Computed values

Within HSE06, U3O8 (P-31m) (+1.8% shear deformation between [1-100] and [11-20]) (remark: doubtful) is found to have a theoretical band gap of 0.6 eV. In the lab, U3O8 (Amm2) shows a band gap of 1.89 eV (film, UV-vis spectroscopy).

Ni2Se2BrCl (Pmm2) was studied in r2SCAN+rVV10, where its electrons per atom (filled shells, Cl 3p) equals 5.4 and its band centre from the Fermi level (filled shells, Cl 3p) equals -3.94 eV.

TiNiAu2 (Pmmn) was studied in r2SCAN, where its states at Fermi level with spin-orbit coupling equals 0.47 per eV per atom.

Hf6CoSe2 (P-62m) (+0.8% uniaxial strain along [1-100]) was studied in HSE06, where its theoretical band gap equals 0.0 eV.

Sr2DyBiO6 (R-3) was studied in HSE06 (remark: 4f levels left out), where its theoretical least direct gap equals 4.03 eV, its theoretical band gap with spin-orbit coupling equals 3.89 eV and its theoretical least direct gap with spin-orbit coupling equals 4.05 eV.

Within r2SCAN+rVV10, TiV2Se4S2 (P3m1) is found to have a formation energy of -1.0 eV per atom.

Within r2SCAN, Pd2Cu2AgAu2 (C2/m) is found to have a states at Fermi level with spin-orbit coupling of 0.29 per eV per atom.

Within r2SCAN, ScCuGe (Pnma) is found to have a unscreened plasma energy of free electrons of 1.71 eV, a least unscreened plasma energy over polarisations of 1.19 eV, a lowest plasmon of 16.15 eV, a sunlight absorbed by an opaque piece of 48 %, a daylight through a 10 nm film of 23 % and a width of hyperbolic range of 0.00 eV.

Within r2SCAN+U, the (100) surface of Cr2SnTeO8 (Cmmm) (terminated by 2 O, with Cr2SnTeO4 beneath) is found to have a surface energy of 1.4 J/m².

Ag substituting for Cu in YCuSnS3 (Ama2) (1 in 6) was studied in r2SCAN, where its substitution energy equals 0.5 eV.

Within OFR2, β-Ti3Au (Pm-3n) is found to have a lattice constant a of 5.056 Å. Experimentally, Ti3Au (Pm-3n) has a = 5.097 Å (A15).

Within r2SCAN with HSE06 band edges, Cu in an interstitial position (Cu_i) in rock salt KH is found to have a transition level above valence band (+3/+2) of 0.34 eV, a transition level below conduction band (+3/+2) of 4.16 eV, a transition level above valence band (+2/+1) of 0.56 eV, a transition level below conduction band (+2/+1) of 3.94 eV, a transition level above valence band (+1/-1) of 3.82 eV and a transition level below conduction band (+1/-1) of 0.68 eV.

Within r2SCAN, Y4Si2C (C2/m) is found to have an elastic constant (C11) of 79.7 GPa, an elastic constant (C12) of 66.4 GPa, an elastic constant (C13) of 66.8 GPa, an elastic constant (C22) of 137 GPa, an elastic constant (C23) of 54.3 GPa and an elastic constant (C33) of 162 GPa.

Within r2SCAN, CrSi (P213) is found to have a nearest neighbours (Cr–Si) of 2.34 Å.

ICl3 (P-1) (at a pressure of 0.5 GPa) was studied in HSE06+D3, where its lattice constant a equals 5.492 Å, its lattice constant b equals 5.826 Å, its lattice constant c equals 8.365 Å, its density equals 3.114 g/cm³, its mean distance to the nearest neighbour equals 2.432 Å and its shortest distance from I to its first shell of neighbours equals 2.340 Å. When ICl3 (P-1) is measured, a = 5.48 Å (X-ray diffraction, on the paper's own axes). When ICl3 (P-1) at ambient pressure is measured, the density is 3.202 g/cm³ (269 K).

Within r2SCAN, Co7Ru (Fm-3m) is found to have a unscreened plasma energy of free electrons of 5.60 eV, a lowest plasmon of 11.15 eV, a plasmonic quality −ε1/ε2 at 633 nm of 0.31, a sunlight absorbed by an opaque piece of 32 %, a daylight through a 10 nm film of 17 % and a mean interband ε2 from 800 to 2500 nm of 47.

Zr2CoPtCu2In2 (P-4m2) was studied in PBEsol+SOC, where its magnetic moment equals 0.1 μB per atom.

Within r2SCAN, CaIrTeO6 (P-31c) is found to have an energy above hull of 33 meV/atom, a cohesive energy of 4.76 eV/atom, a density of 6.42 g/cm³ and a formation energy with spin-orbit coupling of -1.597 eV/atom.

WC-type NbN (P-6m2) (+2.25% shear deformation between [1-100] and [0001]) was studied in PBEsol, where its density of states within about 0.2 eV of the Fermi level equals 0.127 states/eV per atom, its energy relative to the unstrained cell equals 3.945 meV/atom and its shear stress equals 5.269 GPa.

ScCo3B (Pm-3m) was studied in r2SCAN, where its field gradient Vzz (Sc) equals 0.69 ×10²¹ V/m², its field gradient's asymmetry (Sc) equals 0.00, its quadrupole coupling size (Sc) equals 3.65 MHz, its highest NQR line (Sc) equals 0.782 MHz, its field gradient Vzz (Co) equals -7.33 ×10²¹ V/m² and its field gradient's asymmetry (Co) equals 0.12.

The (100) surface of NpPd2Ge2 (I4/mmm) (6.2 Å film) was studied in PET-OMat-S (machine-learned potential), where its surface energy equals 1.2 J/m².

Within r2SCAN, the XPS Sc 2p signal of Sc2MgGa2 (P4/mbm) (reference: scandium, in space group 194) is found to have a binding energy from the Fermi level of 398.58 eV, a binding energy shift of 0.28 eV, an initial state part of the shift of 0.20 eV and a screening part of the shift of 0.08 eV.

La2AuAlSe5 (Cmc21) was studied in r2SCAN+rVV10, where its mean Bader charge (La) equals 1.84 e, its mean Bader charge (Au) equals -0.11 e, its mean Bader charge (Al) equals 2.21 e and its mean Bader charge (Se) equals -1.16 e.

Rh2IrAu (P4/mmm) was studied in r2SCAN, where its interband ε2 (3 eV) equals 15 and its interband ε2 (5 eV) equals 5.3.

A vacancy on the N sublattice (V_N) in beta-Si3N4 (P63/m) was studied in r2SCAN, against HSE06's band edges, where its defect's deepest level, from the nearer band edge equals 2.87 eV.

Within HSE06, La3Ce2PuN6 (C2/m) is found to have a theoretical band gap of 0.0 eV.

CsNpSiS4 (P-1) was studied in r2SCAN+rVV10, where its energy above hull equals 0.0 meV/atom, its cohesive energy equals 4.83 eV/atom, its density equals 4.60 g/cm³ and its formation energy with spin-orbit coupling equals -1.540 eV/atom.

Within HSE06+D3(BJ), Mg3Te2S (Cm) is found to have a bulk modulus of 28 GPa.

The 119Sn Mössbauer effect in Ac2MnSnS6 (P21/c) was studied in r2SCAN, where its isomer shift against CaSnO3 or SnO2 (Sn) equals 1.31 mm/s, its quadrupole splitting (Sn) equals -0.55 mm/s, its field gradient Vzz (Sn) equals 6.58 ×10²¹ V/m² and its field gradient's asymmetry (Sn) equals 0.24.

Within r2SCAN, Co2Si (Pnma) (at a temperature of 600 K) is found to have a frequency below which heat is carried (50%) of 98 cm-1 and a frequency below which heat is carried (90%) of 238 cm-1.

AgAlTeSe (Cc) was studied in r2SCAN+rVV10, where its field gradient Vzz (Te) equals -20.2 ×10²¹ V/m², its field gradient's asymmetry (Te) equals 0.72, its field gradient Vzz (Se) equals -10.3 ×10²¹ V/m² and its field gradient's asymmetry (Se) equals 0.98.

LiAlP2S6 (C2/c) (at a temperature of 600 K) was studied in r2SCAN+rVV10, where its frequency below which heat is carried (50%) equals 54 cm-1 and its frequency below which heat is carried (90%) equals 120 cm-1.